{"compound": "cubic ordered Mg0.5Zn0.5Co2S4", "space_group": "F-43m", "method": "r2SCAN", "remark": "signs depend on the cell's orientation", "piezoelectric matrix element e14 (stress-charge form) [C/m2]": -0.17}
{"compound": "tetragonal BaSr2AlO4F", "space_group": "I4/mcm", "system": "magnesium incorporated on the aluminum sublattice (Mg_Al)", "method": "r²SCAN with HSE06 band edges", "remark": "further charges may be stable", "spectral width of the emission at room temperature (e⁻ capture, initial q = 0) [eV]": 0.69}
{"compound": "bilayer with antimonene on top of BiClTe", "method": "HSE06 with r²SCAN's spin-orbit shift", "computed band gap E_g of antimonene [eV]": 1.47}
{"compound": "tetragonal Ba2Pt4In3Sn", "space_group": "P-4m2", "method": "r2SCAN", "EFG V_zz (Ba) [×10²¹ V/m²]": 0.76, "absolute value of the nuclear quadrupole coupling constant of barium [MHz]": 4.31, "highest pure quadrupole resonance frequency of barium [MHz]": 2.17, "EFG V_zz (Sn) [×10²¹ V/m²]": -4.04, "Sn-site field-gradient asymmetry parameter": 0.00}
{"compound": "amorphous Si58Al33Ca9 oxide", "method": "r²SCAN+rVV10", "remark": "a learned potential made the glass", "volumetric mass density [g/cm^3]": 2.53}
{"compound": "monoclinic PtAu2", "space_group": "C2/m", "method": "r2SCAN", "computed VBM–CBM gap [eV]": 0.0}
{"compound": "orthorhombic La3Mg4Ga4", "space_group": "Immm", "method": "r2SCAN", "ε″ (interband, 0.5 eV)": 33, "ε″ (interband, 0.75 eV)": 26, "ε″ (interband, 1 eV)": 31, "ε″ (interband, 1.25 eV)": 24, "ε″ (interband, 1.5 eV)": 28, "ε″ (interband, 2 eV)": 29}
{"compound": "PdC10N2H10Cl2", "space_group": "P-1", "method": "r²SCAN+rVV10", "rigidity modulus [GPa]": 5.3, "Young modulus [GPa]": 14.0, "Poisson's ratio ν": 0.33, "crystal density [g/cm^3]": 2.05, "incompressibility K [GPa]": 12.5, "A^U": 2.8}
{"compound": "monoclinic K2NpO2Cl4", "space_group": "C2/m", "method": "r²SCAN+rVV10", "absolute value of the spin moment μ_S at the Np site (SOC included) [μB]": 0.74, "net spin magnetic moment including spin–orbit interaction [μB per formula unit]": 0.93}
{"compound": "tetragonal Zr3Mn2In", "space_group": "P4/mmm", "method": "r2SCAN", "EFG V_zz (Mn) [×10²¹ V/m²]": -1.51, "Mn-site field-gradient asymmetry parameter": 0.00, "absolute value of the nuclear quadrupole coupling constant of manganese [MHz]": 12.0, "highest pure quadrupole resonance frequency of manganese [MHz]": 3.60, "EFG V_zz (In) [×10²¹ V/m²]": -11.2, "In-site field-gradient asymmetry parameter": 0.00}
{"compound": "K4HgAs2", "space_group": "R-3m", "method": "r²SCAN+rVV10", "pressure derivative of the band gap [meV/GPa]": 120, "computed derivative of the band gap with respect to ln V [eV]": -2.09, "computed direct-gap volume deformation potential a_V [eV]": -2.28, "incompressibility K [GPa]": 17.5}
{"compound": "alpha-ThC2", "method": "PBE", "average volume per atom [Å³/atom]": 16, "lab value": "volume = 14.69 Å³/atom (diffraction)"}